We ran N12-SX on Mg4ZnSe5 (No. 160) and found that its computed band-gap energy is 3.11 eV.
When YScAl6 (No. 187) is calculated with r²SCAN, the computed band-gap energy is 0.00 eV.
In experiments on PtBi2 (Pa-3), the band gap is 0 eV (a metal, no gap). We ran HSE06 on PtBi2 (No. 12) and found that its computed band-gap energy is 0.00 eV.
We ran r²SCAN on Ca5V3O13 (P63/m) and found that its computed band-gap energy is 1.92 eV.